DFT results

## CuAu2PS4 in P1, No. 1
r²SCAN+SOC results
SOC-induced valence-band spin splitting: 15 meV
valence-band spin-splitting coefficient α: 0.19 eV Å
conduction-electron spin splitting: 25 meV
k-linear conduction-band spin-splitting coefficient: 0.53 eV Å

## CeN in Fm-3m
DFT-HSE06 results
largest unsigned sphere-projected magnetic moment among cerium sites: 0.87 Bohr magnetons

## Cs4RuO5 in C2, No. 5
DFT-r2SCAN results
bulk modulus K: 27 GPa

## Pd in Im-3m
DFT-r2SCAN results
average Bader charge of Pd: 0.00 e

## Ta4Pd4AgAu3 in C2, No. 5
PET-OMat-S (machine-learned potential) results
atomic volume: 16.5 Å^3/atom

## MgRh2NiC in P4/mmm, No. 123, (110) biaxial strain, ε = -2.4%
DFT-r2SCAN results
remark: without LO-TO splitting
highest phonon wavenumber at q = 0 (without LO–TO splitting): 638 cm-1

## Ba2Au3Zn4Sn in P-4m2, 119Sn Mössbauer spectrum
DFT-r2SCAN results
isomeric shift of Sn referred to CaSnO3 or SnO2: 2.11 mm/s
nuclear quadrupole splitting of Sn: 1.52 mm/s
main component V_zz of the EFG tensor at Sn: -18.3 ×10²¹ V/m²
η_Q(Sn): 0.00

## Pb3(AsO4)2 in P21/c, No. 14
DFT-r2SCAN results
atomic volume: 15.4 Å^3/atom
experiment: volume = 15.04 Å³/atom (diffraction)

## Hf6CNO in P312, No. 149, -4.5% strain applied along the [1-100] axis
r²SCAN+SOC results
average DOS within approximately ±0.2 eV of the Fermi level: 0.622 states/eV per atom

## NaBrF2 in P63/mmc, No. 194
DFT-PBEsol results
minimum optical phonon frequency ω_min at the Γ point (imaginary modes negative): -39.48 cm-1
average high-frequency dielectric constant: 2.443
n_avg (long-wavelength limit, mean over directions): 1.563

## Ti4NbIn3 in I4/mmm, No. 139
DFT-r2SCAN results
magnetic moment per atom: 0.00 μ_B/atom

## Ba3SnTeS4 in Cmcm, No. 63, sulfur vacancy, Wyckoff site 8g, x = 0.23, y = 0.23, z = 0.25
r²SCAN+rVV10 with HSE06 band edges results
remark: further charges may be stable
zero-phonon transition energy for electron capture by the q = +2 defect: 1.67 eV
configuration-coordinate crossing-point barrier for electron capture by the +2 charge state: 0.04 eV

## Ca2ZnNi2 in Immm
SevenNet-l3i5 (machine-learned potential) results
minimum optical phonon frequency ω_min at the Γ point (imaginary modes negative): 98.24 cm-1

## CsCaAlTe3 in Cmcm, No. 63
r²SCAN+rVV10 results
Cs 5p electron count per atom (filled states): 6.0
cesium 5p band centre (filled states only, valence band top at zero): -8.49 eV
Al 3p electron count per atom (filled states): 1.9
Te 5s electron count per atom (filled states): 1.8
tellurium 5s band centre (filled states only, valence band top at zero): -10.41 eV
Te 5p electron count per atom (filled states): 4.9

## C13H13NO2 in Cc, No. 9
r²SCAN+rVV10 results
C 2p electron count per atom (filled states): 2.8
carbon 2p band centre (filled states only, valence band top at zero): -4.75 eV
H 1s electron count per atom (filled states): 0.7
hydrogen 1s band centre (filled states only, valence band top at zero): -5.21 eV
O 2p electron count per atom (filled states): 4.6
oxygen 2p band centre (filled states only, valence band top at zero): -2.95 eV

## NH4(C2HO4)(C2H2O4)·2H2O in P-1
r²SCAN+rVV10 results
energy above the hull (EAH): 48 meV/atom
E_coh per atom: 4.47 eV/atom
density ρ: 1.78 g/cm³

## Ga2Al2As2O9 in Pbam, No. 55, interstitial hydrogen atom
r²SCAN with HSE06 band edges results
ε(-1/+1) − E_v: 3.55 eV
E_c − ε(-1/+1): 1.44 eV

## Fr3Lu(PO4)2 in P-3m1, No. 164, oxygen vacancy, 2d site at (1/3, 2/3, 0.87)
DD-RSH-CAM results
remark: further charges may be stable
ε(+1/+2) − E_v: 3.18 eV
E_c − ε(+1/+2): 5.04 eV
ε(0/+1) − E_v: 4.50 eV
E_c − ε(0/+1): 3.72 eV

## 6H SiC (0001)A deposited on cubic BP (111)B
r²SCAN+rVV10 results
work of separation: 5.60 J/m2
smallest cross-interface atomic separation: 1.83 angstrom
interfacial dipole energy: -1.12 eV

## MnVSbO6 in Pbcn, No. 60, evaluated at temperature T = 600 K
r²SCAN+U results
cubic anharmonic force as a percentage of the harmonic force at classical thermal displacements: 20
Γ_4ph as a percentage of Γ_total for heat-carrying phonons: 7
coherence contribution to lattice thermal conductivity in percent: 18

## YPd2Al in P63/mmc, No. 194, neutral yttrium on the aluminum site, pure-element reservoirs, 32-atom supercell
AM05 results
remark: doubtful: it includes the strain energy of another functional's geometry
energy of formation: 0.77 eV

## cubic SrN2O6 (110) deposited on rock-salt KF (100), lattice match 2
r²SCAN+rVV10 results
work of separation: 0.339 J/m2
smallest cross-interface atomic separation: 2.33 angstrom
interfacial dipole energy: 1.35 eV

## Ti3V5O16 in Cm
DFT-HSE06 results
largest unsigned sphere-projected magnetic moment among vanadium sites: 0.82 Bohr magnetons

## CaMgGe in Pnma, No. 62
HSE06+SOC results
c-axis electrical conductivity per relaxation time σ/τ of the undoped material at 600 K: 0.39 ×10¹⁸ per Ω m s
c-axis electrical conductivity per relaxation time σ/τ of the undoped material at 900 K: 1.7 ×10¹⁸ per Ω m s

## Y3CrAl3Si2 in P-62m, No. 189
DFT-r2SCAN results
yttrium 4d density of states at the Fermi energy per eV per yttrium atom: 0.35
chromium 3d density of states at the Fermi energy per eV per chromium atom: 0.56
aluminum 3p density of states at the Fermi energy per eV per aluminum atom: 0.15
silicon 3p density of states at the Fermi energy per eV per silicon atom: 0.089

## MgTiSe3 in R-3, No. 148
DFT-r2SCAN results
density ρ: 4.615 g/cm³
average nearest-neighbor distance ⟨d_NN⟩: 2.568 angstrom
unit-cell parameter a: 6.535 angstrom
cell length c: 18.04 angstrom
mean Ti-site bond distance (CN = 6): 2.560 angstrom

## Cd2Sn2SbP3 in C2, No. 5, oxygen-for-antimony substitution, growth conditions most conducive to defect formation
r²SCAN+rVV10 with HSE06 band edges results
formation energy at the VBM for charge state +1: 1.44 eV
formation energy at the VBM for charge state 0: 2.16 eV
formation energy at the VBM for charge state -1: 2.63 eV
formation energy at the VBM for charge state -2: 4.20 eV

## Nb6BiSb in Pm-3
DFT-r2SCAN results
Sb 5s electron count per atom (filled states): 1.3
E_F-referenced center of mass of the occupied Sb 5s partial DOS: -10.62 eV
Sb 5p electron count per atom (filled states): 3.3
E_F-referenced center of mass of the occupied Sb 5p partial DOS: -4.21 eV

## YAuGe in P63mc, No. 186
DFT-r2SCAN results
formation energy: -0.92 eV/atom

## Fe2NiPd in I4/mmm, No. 139
r²SCAN+SOC results
local orbital moment on Ni for spin quantisation along the c axis: 0.043 Bohr magnetons
orbital magnetic moment of nickel with spins along the a axis: 0.048 Bohr magnetons

## Tl2Se in P63/mmc, No. 194
r²SCAN+rVV10 results
magnetic moment per atom: 0.00 μ_B/atom

## V6O7F5 in C2
DFT-HSE06 results
computed electronic band gap: 0.79 eV